Compound; Space group; Method; Remark; Result; experimental value
monoclinic CdCN2; C2/m; DFT (r2SCAN); -; "average linear CTE at 300 K 9.610 ×10⁻⁶ K⁻¹; thermodynamic Grüneisen parameter γth at 300 K 1.220; isobaric heat capacity at 300 K 70.00 J/(mol K); 298.15 K entropy 83.20 J/(mol K)"; -
NaCl; -; DFT-PBEsol; -; "average linear CTE at 300 K 38.09 ×10⁻⁶ K⁻¹; thermodynamic Grüneisen parameter γth at 300 K 1.650; isobaric heat capacity at 300 K 50.54 J/(mol K); 298.15 K entropy 71.98 J/(mol K)"; linear thermal expansion coefficient = 39.7 10⁻⁶/K (300 K), Grüneisen parameter = 1.58 (rock salt, 295 K, from measured expansion, bulk modulus and heat capacity), heat capacity = 50.51 J/(mol K) (298 K), standard entropy = 72.13 J/(mol K) (298.15 K)
fluorite-type PtSn2; -; PET-OMAD-S (machine-learned potential); -; "average linear CTE at 300 K 12.69 ×10⁻⁶ K⁻¹; thermodynamic Grüneisen parameter γth at 300 K 1.952; isobaric heat capacity at 300 K 74.61 J/(mol K); 298.15 K entropy 132.54 J/(mol K)"; -
antiperovskite Sc3InC; Pm-3m; PET-OMAD-S (machine-learned potential); -; "average linear CTE at 300 K 7.564 ×10⁻⁶ K⁻¹; thermodynamic Grüneisen parameter γth at 300 K 1.137; isobaric heat capacity at 300 K 109.90 J/(mol K); 298.15 K entropy 133.05 J/(mol K)"; -
A15 Nb3Au; -; PET-OMAD-S (machine-learned potential); -; "average linear CTE at 300 K 9.226 ×10⁻⁶ K⁻¹; thermodynamic Grüneisen parameter γth at 300 K 2.132; isobaric heat capacity at 300 K 98.24 J/(mol K); 298.15 K entropy 155.20 J/(mol K)"; -
La3AlO; Pm-3m; PET-OMAD-S (machine-learned potential); -; "average linear CTE at 300 K 16.24 ×10⁻⁶ K⁻¹; thermodynamic Grüneisen parameter γth at 300 K 1.945; isobaric heat capacity at 300 K 121.95 J/(mol K); 298.15 K entropy 223.75 J/(mol K)"; -
rhombohedral LuScB2O6; R-3; DFT-PBEsol; -; "average linear CTE at 300 K 3.566 ×10⁻⁶ K⁻¹; thermodynamic Grüneisen parameter γth at 300 K 0.660; isobaric heat capacity at 300 K 162.3 J/(mol K); 298.15 K entropy 159.6 J/(mol K)"; -
tetragonal Ba2ZrSnO6; I4/m; DFT-PBEsol; -; "average linear CTE at 300 K 7.886 ×10⁻⁶ K⁻¹; thermodynamic Grüneisen parameter γth at 300 K 1.560; isobaric heat capacity at 300 K 209.4 J/(mol K); 298.15 K entropy 246.2 J/(mol K)"; -
rhombohedral Mo3C2P; R32; PET-OMAD-S (machine-learned potential); -; "average linear CTE at 300 K 4.758 ×10⁻⁶ K⁻¹; thermodynamic Grüneisen parameter γth at 300 K 1.494; isobaric heat capacity at 300 K 115.80 J/(mol K); 298.15 K entropy 100.32 J/(mol K)"; -
cubic CrNb; Pm-3m; DFT (r2SCAN); -; "average linear CTE at 300 K 6.856 ×10⁻⁶ K⁻¹; thermodynamic Grüneisen parameter γth at 300 K 1.679; isobaric heat capacity at 300 K 47.56 J/(mol K); 298.15 K entropy 56.28 J/(mol K)"; -
tetragonal ordered CdTe0.5Se0.5; P-4m2; DFT (LDA); -; "average linear CTE at 300 K 3.798 ×10⁻⁶ K⁻¹; thermodynamic Grüneisen parameter γth at 300 K 0.442; isobaric heat capacity at 300 K 48.40 J/(mol K); 298.15 K entropy 89.04 J/(mol K)"; -
orthorhombic InVO4; Cmcm; PET-OMAD-S (machine-learned potential); -; "average linear CTE at 300 K 5.348 ×10⁻⁶ K⁻¹; thermodynamic Grüneisen parameter γth at 300 K 0.537; isobaric heat capacity at 300 K 111.90 J/(mol K); 298.15 K entropy 118.68 J/(mol K)"; -
cubic ordered Al0.75Ga0.25N; P-43m; DFT (r2SCAN); -; "average linear CTE at 300 K 3.054 ×10⁻⁶ K⁻¹; thermodynamic Grüneisen parameter γth at 300 K 0.791; isobaric heat capacity at 300 K 31.08 J/(mol K); 298.15 K entropy 22.48 J/(mol K)"; -
Ca2CdC3N6; C2/m; DFT-PBEsol; doubtful: it relaxed to a cell whose proportions differ from the given one's by over 8%; "average linear CTE at 300 K 9.764 ×10⁻⁶ K⁻¹; thermodynamic Grüneisen parameter γth at 300 K 1.048; isobaric heat capacity at 300 K 208.8 J/(mol K); 298.15 K entropy 229.7 J/(mol K)"; -
tetragonal CaZnAsF; P4/nmm; DFT-PBEsol; -; "average linear CTE at 300 K 17.34 ×10⁻⁶ K⁻¹; thermodynamic Grüneisen parameter γth at 300 K 1.466; isobaric heat capacity at 300 K 95.20 J/(mol K); 298.15 K entropy 127.52 J/(mol K)"; -
hexagonal close-packed Mg; -; DFT-PBEsol; -; "average linear CTE at 300 K 23.16 ×10⁻⁶ K⁻¹; thermodynamic Grüneisen parameter γth at 300 K 1.508; isobaric heat capacity at 300 K 24.49 J/(mol K); 298.15 K entropy 31.54 J/(mol K)"; linear thermal expansion coefficient = 25.2 10⁻⁶/K (hcp, polycrystal, 293 K), Grüneisen parameter = 1.42, heat capacity = 24.91 J/(mol K) (hcp, 293 K, 99.9% pure), standard entropy = 7.77 cal/(mol K) (298 K, heat capacity integration)
monoclinic ordered MgGeAs0.5P1.5; C2; DFT (r2SCAN); -; "average linear CTE at 300 K 4.293 ×10⁻⁶ K⁻¹; thermodynamic Grüneisen parameter γth at 300 K 0.548; isobaric heat capacity at 300 K 88.16 J/(mol K); 298.15 K entropy 107.28 J/(mol K)"; -
chalcopyrite CuGaSe2; -; PET-OMAD-S (machine-learned potential); -; "average linear CTE at 300 K 8.086 ×10⁻⁶ K⁻¹; thermodynamic Grüneisen parameter γth at 300 K 0.888; isobaric heat capacity at 300 K 95.20 J/(mol K); 298.15 K entropy 147.56 J/(mol K)"; linear thermal expansion coefficient = 5.2 10⁻⁶/K (along c, 295 K)
spinel TiS2; -; DFT (r2SCAN); -; "average linear CTE at 300 K 16.04 ×10⁻⁶ K⁻¹; thermodynamic Grüneisen parameter γth at 300 K 1.390; isobaric heat capacity at 300 K 67.98 J/(mol K); 298.15 K entropy 77.91 J/(mol K)"; "TiS2 (A (low-temperature solid), P-3m1): heat capacity = 67.91 J/(mol K) (298 K); TiS2 (C6, P-3m1): linear thermal expansion coefficient = 19.4 10⁻⁶/K (along c, 298 K, Ti1+xS2, x near 0); TiS2 (P-3m1): standard entropy = 78.21 J/(mol K) (298.15 K, adiabatic calorimetry)"
cubic Mg4Cu3AgSb4; P-43m; DFT-PBEsol; -; "average linear CTE at 300 K 15.96 ×10⁻⁶ K⁻¹; thermodynamic Grüneisen parameter γth at 300 K 1.786; isobaric heat capacity at 300 K 293.4 J/(mol K); 298.15 K entropy 426.2 J/(mol K)"; -
CaSeO4; I41/a; PET-OMAD-S (machine-learned potential); -; "average linear CTE at 300 K 14.25 ×10⁻⁶ K⁻¹; thermodynamic Grüneisen parameter γth at 300 K 1.391; isobaric heat capacity at 300 K 113.16 J/(mol K); 298.15 K entropy 114.00 J/(mol K)"; -
tetragonal MgBeSi2P4; I-4; PET-OMAD-S (machine-learned potential); -; "average linear CTE at 300 K 3.071 ×10⁻⁶ K⁻¹; thermodynamic Grüneisen parameter γth at 300 K 0.435; isobaric heat capacity at 300 K 160.08 J/(mol K); 298.15 K entropy 158.40 J/(mol K)"; -
ScTi; Pmma; DFT-PBEsol; -; "average linear CTE at 300 K 7.846 ×10⁻⁶ K⁻¹; thermodynamic Grüneisen parameter γth at 300 K 0.897; isobaric heat capacity at 300 K 49.08 J/(mol K); 298.15 K entropy 64.18 J/(mol K)"; -
rhombohedral ordered Ga0.5Al0.5Sb; R3m; DFT-PBEsol; doubtful: differences from other cells or methods may come from unequal k-meshes, smearings or other settings; "average linear CTE at 300 K 5.624 ×10⁻⁶ K⁻¹; in-plane (⊥ c) coefficient of linear thermal expansion at 300 K 5.541 ×10⁻⁶ K⁻¹; linear thermal expansivity along c at 300 K 5.790 ×10⁻⁶ K⁻¹; thermodynamic Grüneisen parameter γth at 300 K 0.668; 298.15 K entropy 71.50 J/(mol K)"; -
Pd2AlSn3; Pn-3m; PET-OMAD-S (machine-learned potential); -; "average linear CTE at 300 K 14.53 ×10⁻⁶ K⁻¹; thermodynamic Grüneisen parameter γth at 300 K 2.042; isobaric heat capacity at 300 K 148.02 J/(mol K); 298.15 K entropy 234.90 J/(mol K)"; -
cubic FeRu3Si4; Im-3m; DFT-PBEsol; -; "average linear CTE at 300 K 8.517 ×10⁻⁶ K⁻¹; thermodynamic Grüneisen parameter γth at 300 K 2.261; isobaric heat capacity at 300 K 178.64 J/(mol K); 298.15 K entropy 184.40 J/(mol K)"; -
cubic TiAl3N4; Pm-3m; DFT (r2SCAN); -; "average linear CTE at 300 K 7.012 ×10⁻⁶ K⁻¹; thermodynamic Grüneisen parameter γth at 300 K 1.795; isobaric heat capacity at 300 K 136.80 J/(mol K); 298.15 K entropy 93.20 J/(mol K)"; -
B2 ScRu; Pm-3m; PET-OMAD-S (machine-learned potential); -; "average linear CTE at 300 K 8.946 ×10⁻⁶ K⁻¹; thermodynamic Grüneisen parameter γth at 300 K 1.545; isobaric heat capacity at 300 K 47.28 J/(mol K); 298.15 K entropy 62.32 J/(mol K)"; -
B2 PdAl; -; DFT (r2SCAN); -; "average linear CTE at 300 K 12.82 ×10⁻⁶ K⁻¹; thermodynamic Grüneisen parameter γth at 300 K 2.438; isobaric heat capacity at 300 K 47.92 J/(mol K); 298.15 K entropy 65.02 J/(mol K)"; -
tetragonal Ti2IrPtGe2; P-4m2; PET-OMAD-S (machine-learned potential); -; "average linear CTE at 300 K 7.689 ×10⁻⁶ K⁻¹; thermodynamic Grüneisen parameter γth at 300 K 1.549; isobaric heat capacity at 300 K 141.66 J/(mol K); 298.15 K entropy 194.88 J/(mol K)"; -
cubic Fe; Fm-3m; DFT (LDA); doubtful; "average linear CTE at 300 K 8.521 ×10⁻⁶ K⁻¹; thermodynamic Grüneisen parameter γth at 300 K 2.151; isobaric heat capacity at 300 K 24.11 J/(mol K); 298.15 K entropy 25.68 J/(mol K)"; "Fe (Im-3m): Grüneisen parameter = 1.6 (derived from expansion, compressibility and heat capacity); Fe (alpha, Im-3m): linear thermal expansion coefficient = 11.7 10⁻⁶/K; Fe (bcc, Im-3m): heat capacity = 24.6 J/(mol K); Fe (α, Im-3m): standard entropy = 27.28 J/(mol K) (298.15 K)"
InNbO4; P2/c; DFT-PBEsol; -; "average linear CTE at 300 K 4.187 ×10⁻⁶ K⁻¹; thermodynamic Grüneisen parameter γth at 300 K 0.829; isobaric heat capacity at 300 K 115.08 J/(mol K); 298.15 K entropy 114.48 J/(mol K)"; -